Computed values

Formula & Symmetry & System & Theory & Remark & Result & measured \\
\hline
Te (tellurium) & R3̄, No. 148 & F_Te center, under the most favorable growth conditions for the defect & r²SCAN+rVV10 with HSE06 band edges & - & defect formation energy with E_F halfway between the VBM and CBM 0.78 eV & - \\
FrBiN2 & Fd-3m & - & PET-MAD-S 1.6 (machine-learned potential) & - & formation energy from the elements 0.86 eV/atom & - \\
TaV2Sb & P42/mmc & - & r²SCAN & - & mean Bader basin volume V_Bader of Ta 16.4 Å^3; mean Bader basin volume V_Bader of V 12.8 Å^3; mean Bader basin volume V_Bader of Sb 22.7 Å^3 & - \\
strontium cobalt indium oxide (Sr₃CoInO₆) & R3̄c, No. 167 & 300 K & r²SCAN+U & - & lattice contribution to the thermal conductivity along a within one grain of size 100 nm 3.7 W m-1 K-1; grain-interior phonon thermal conductivity parallel to b at 100 nm grain size 3.7 W m-1 K-1; phonon thermal conductivity in the c direction inside one 100 nm grain 6.3 W m-1 K-1 & - \\
BaAu2GaGe & P4/nmm & - & r²SCAN & - & DOS at E_F with SOC 0.47 per eV per atom & - \\
Ba2P2O7 & Pnma & - & r²SCAN + SOC & - & hole-band spin splitting 0.00 meV; valence-band spin-splitting strength α_v 0.00 eV Å; conduction-electron spin splitting 0.00 meV; conduction band spin splitting parameter α_c 0.00 eV Å & - \\
cobalt nickel zinc nitride (Co₂NiZnN) & P4/mmm, No. 123 & - & r²SCAN + SOC & - & m_L(Ni) with spins along the c direction 0.014 μ_B; m_L(N) with spins along the c direction 0.004 μ_B; m_orb(Co) for M ∥ a 0.046 μ_B; m_orb(N) for M ∥ a 0.003 μ_B & - \\
intermetallic WRu₂Zn & P4/mmm, No. 123 & - & r²SCAN & - & formation energy from the elements -0.12 eV/atom & - \\
BaAu2B2 & I4/mmm & - & MACE-MPA-0 (machine-learned potential) & - & Hill-averaged shear modulus G_H 16.79 GPa; aggregate Young's modulus Y (VRH) 45.17 GPa; elastic stiffness c11 98.89 GPa; elastic stiffness c12 9.22 GPa; elastic stiffness c13 35.04 GPa; elastic stiffness c33 82.64 GPa & - \\
strontium zinc antimonide (SrZn₂Sb₂) & P3̄m1, No. 164 & (0001)-oriented surface, terminated by Zn over Sb & r²SCAN+rVV10 & - & surface energy per unit area 0.46 J/m² & - \\
M-type gadolinium tantalate & C2/c, No. 15 & - & an estimate of Ce³⁺'s light (PBEsol ΔSCF and a learned potential's force constants, scaled to measurement) & - & estimated E_em (Ce³⁺, 5d→4f) 2.82 eV & - \\
Ag₃Sn₂GeTe₆ & C2/m, No. 12 & - & r²SCAN+rVV10 & - & plasma frequency ω_p 3.96 eV; √⟨v_F²⟩ 8.29 ×10⁵ m/s; bulk resistivity × electron mean free path 27.3 ×10⁻¹⁶ Ω m²; smallest principal plasma frequency 3.38 eV; maximum plasma energy ħω_p 4.38 eV; ρλ along the most favorable axis 22.9 ×10⁻¹⁶ Ω m² & - \\
ZrSe₂ (zirconium diselenide) & R3̄m, No. 166 & 300 K & r²SCAN+rVV10 & - & frequency ω at which the normalized cumulative κ_L reaches 50% 40 cm⁻¹; frequency ω at which the normalized cumulative κ_L reaches 90% 120 cm⁻¹ & - \\
NbSi3CGe3 & Pmm2 & - & HSE06 & - & formation energy from the elements 0.27 eV/atom & - \\
intermetallic Y₂RuZn & P4/mmm, No. 123 & - & r²SCAN & - & imaginary part of the interband dielectric function at 0.5 eV 4.8; imaginary part of the interband dielectric function at 0.75 eV 8.6; imaginary part of the interband dielectric function at 1 eV 29; imaginary part of the interband dielectric function at 1.25 eV 22; imaginary part of the interband dielectric function at 1.5 eV 19; imaginary part of the interband dielectric function at 2 eV 18 & - \\
fluorite calcium fluoride & - & initial structure: fluorite & PET-OMAD-S (machine-learned potential) & - & bulk modulus B_0 83 GPa & bulk modulus 81 GPa (fluorite, isothermal, zero pressure) \\
Na₂Si₂O₅ (sodium disilicate) & Pbcm, No. 57 & - & r²SCAN & - & formation energy from the elements -2.71 eV/atom & Na2Si2O5 (SOL-A): formation enthalpy -590.36 kcal/mol (298 K) \\
Hf₃GeCN & P3̄m1, No. 164 & - & r²SCAN & - & volume 14.3 A^3/atom & - \\
ZrTaTe4 & P-3m1 & - & r²SCAN+rVV10 & - & formation energy from the elements -0.70 eV/atom & - \\
intermetallic WZnAl₂ & I4/mmm, No. 139 & - & HSE06 & - & lowest zone-center optical phonon frequency (negative if imaginary) 127.8 cm⁻¹ & - \\
cesium silver rhodium chloride (Cs₂AgRhCl₆) & P3̄m1, No. 164 & -1% isotropic strain within the (101̄0) plane & HSE06 & - & computed E_g^dir 2.542 eV & - \\
intermetallic YCuZn & P31m, No. 157 & Li_Zn center, on 1 of 9 sublattice sites & HISS & - & D(E) averaged from about 0.4 eV below to about 0.4 eV above E_F 0.559 states/eV per atom & - \\
Ni₄GeSi & Pnma, No. 62 & - & r²SCAN & - & NN Ni–Si separation 2.25 Å; NN Ni–Ge separation 2.27 Å & - \\
SnGeSi₁₀ & P3m1, No. 156 & Al_Si center (site 9 of 10), on 1 of 40 sublattice sites & r²SCAN+SOC & - & computed energy separation between the highest filled and lowest empty states 0.000 eV & - \\
Mg₂InPN₄ & Pmn2₁, No. 31 & C_N center, Wyckoff position 2a (0, 0.39, 0.08) & r²SCAN with HSE06 band edges & - & transition level ε(+/0) measured from the VBM 0.74 eV; donor ionization energy (+/0) 2.48 eV; acceptor ionization energy (0/-) 1.99 eV; transition level ε(0/-) measured down from the CBM 1.23 eV & - \\
calcium rhodium zinc germanide (Ca₂Rh₃ZnGe₄) & P4̄m2, No. 115 & - & r²SCAN & - & plasma frequency ω_p 4.57 eV; √⟨v_F²⟩ 4.95 ×10⁵ m/s; bulk resistivity × electron mean free path 12.1 ×10⁻¹⁶ Ω m²; smallest principal plasma frequency 3.31 eV; maximum plasma energy ħω_p 5.08 eV; ρλ along the most favorable axis 9.88 ×10⁻¹⁶ Ω m² & - \\
monoclinic TaSb₂ (001) covered by tetragonal Nb₅Ge₃ (101) & - & - & r²SCAN+rVV10 & - & work of separation 3.71 J/m²; minimum atom–atom distance between film and substrate 2.57 Å; contact potential V_c 0.02 eV & - \\
glassy Al₂O₃–HfO₂–SiO₂ (52.7 mol% Al₂O₃, 38.2 mol% HfO₂, 9.2 mol% SiO₂) & - & - & r²SCAN with HSE06's shift & a learned potential made the glass & computed E_Tauc 5.936 eV; n at 633 nm 1.790 & - \\
TmZnGa & P63/mmc & - & r²SCAN & - & spectral width of the indefinite-permittivity range 0.08 eV; mean imaginary dielectric constant ε₂ due to interband transitions at wavelengths of 800 to 2500 nm 37 & - \\
Ti6PtSb2 & P-62m & - & r²SCAN & metallic, and in good metals electrons carry most of the heat & K/μ 2.08; P-wave velocity V_P 5.44 km s⁻¹; transverse acoustic velocity 2.95 km s⁻¹; average speed of sound 3.29 km s⁻¹; Debye temperature θ_D 373 K; theoretical minimum κ_L 0.92 W m-1 K-1 & - \\
Ba2MgIn3Al4 & P-4m2 & - & r²SCAN & - & mean imaginary dielectric constant ε₂ due to interband transitions at wavelengths of 800 to 2500 nm 27 & - \\
manganese platinum oxide (MnPtO₄) & I4₁md, No. 109 & - & BEEF-vdW & - & computed band gap 0.00 eV & - \\